Q: What does DFT-r2SCAN give for GaHf5S8 (C2/m)?
A: The bulk elastic modulus is 57 GPa.

Q: What does DFT-PBEsol give for lithium hydroxide (Ama2)?
A: The bulk elastic modulus is 51 GPa.
In experiments on LiOH (P4/nmm), the bulk modulus is 11.4 GPa (neutron powder diffraction).

Task: estimate the rigid-ion Morse (force field) result for Sr₂ZrTiO₆ (P2₁/c).
Answer: bulk elastic modulus 160 GPa

Task: estimate the DFT-r2SCAN result for CaAg₂S₂ (P-3m1).
Answer: bulk elastic modulus 66 GPa

Task: estimate the DFT-r2SCAN result for YAu6Al (C2/m).
Answer: bulk elastic modulus 124 GPa

Task: estimate the PBE0 result for nickel orthovanadate (Cmce).
Answer: bulk elastic modulus 142 GPa
Measurements on it find a bulk modulus of 139 GPa (kagome staircase, orthorhombic, 298 K, third-order Birch-Murnaghan fit, hydrostatic data up to 7.6 GPa, synchrotron powder XRD).

Q: What does DFT-r2SCAN give for ErPt₅ (P6/mmm)?
A: The bulk elastic modulus is 211 GPa.

Q: What does DFT-r2SCAN give for Zr₃Zn₁₁ (Immm)?
A: The bulk elastic modulus is 113 GPa.

Q: What does DFT-r2SCAN give for BaHf4N6 (P2/m)?
A: The bulk elastic modulus is 150 GPa.

Task: estimate the DFT-PBEsol result for Mg₂Pd₃Si (R-3m).
Answer: bulk elastic modulus 134 GPa

Q: What does DFT-r2SCAN give for TaNbW₆ (Cmmm)?
A: The bulk elastic modulus is 287 GPa.

Task: estimate the DFT-r2SCAN result for Nb₆RhIr (Pm-3).
Answer: bulk elastic modulus 223 GPa

Task: estimate the r2SCAN+rVV10 result for K₃Cu₃Ta₂S₈ (C2/c).
Answer: bulk elastic modulus 21 GPa

Q: What does DFT-r2SCAN give for CaZnAl (Imm2)?
A: The bulk elastic modulus is 53 GPa.

Task: estimate the SevenNet-0 (machine-learned potential) result for Bi₂Sb₄O₈S (P-1).
Answer: bulk elastic modulus 17 GPa

Q: What does r2SCAN+U give for LaInMo₂O₈ (P-3m1)?
A: The bulk elastic modulus is 30 GPa.

Q: What does DFT-r2SCAN give for CaIr₄Zn₈ (I4/mmm)?
A: The bulk elastic modulus is 134 GPa.

Task: estimate the DFT-r2SCAN result for chromium diphosphide (C2/m).
Answer: bulk elastic modulus 179 GPa

Q: What does PET-MAD-S 1.6 (machine-learned potential) give for Hf₂AgAs₄ (P-4m2)?
A: The bulk elastic modulus is 97 GPa.

Q: What does DFT-HSE06 give for Sc₂NiAs (Amm2)?
A: The bulk elastic modulus is 111 GPa.

Q: What does DFT-r2SCAN give for KBa2IO6 (Fm-3m)?
A: The bulk elastic modulus is 83 GPa.

Q: What does r2SCAN+rVV10 give for Sr2RhIrSi2 (P-4m2)?
A: The bulk elastic modulus is 43 GPa.

Q: What does PET-MAD-S 1.6 (machine-learned potential) give for CsK₃Cl₈F₄ (I4/mmm)?
A: The bulk elastic modulus is 22 GPa.

Task: estimate the DFT-PBEsol result for Na₂In₃Bi₃ (P3m1).
Answer: bulk elastic modulus 26 GPa

Q: What does DFT-r2SCAN give for Fe4Ni5Zn (Pmmm)?
A: The bulk elastic modulus is 188 GPa.

Q: What does PET-MAD-S 1.6 (machine-learned potential) give for GaB2P3 (P3m1)?
A: The bulk elastic modulus is 126 GPa.

Q: What does rVV10 give for N₂Te₃O (Cc)?
A: The bulk elastic modulus is 26 GPa.

Task: estimate the DFT-r2SCAN result for Mo3Al2GeSi3 (C2).
Answer: bulk elastic modulus 194 GPa

Q: What does DFT-r2SCAN give for NbVCr (Imma)?
A: The bulk elastic modulus is 200 GPa.

Q: What does r2SCAN+rVV10 give for Mg₄HgSe₅ (R3m)?
A: The bulk elastic modulus is 51 GPa.

Q: What does PET-MAD-S 1.6 (machine-learned potential) give for MgTiZnGa (Pmmm)?
A: The bulk elastic modulus is 84 GPa.

Task: estimate the PET-OMAD-S (machine-learned potential) result for Zn₃AsCl₃ (Pm).
Answer: bulk elastic modulus 28 GPa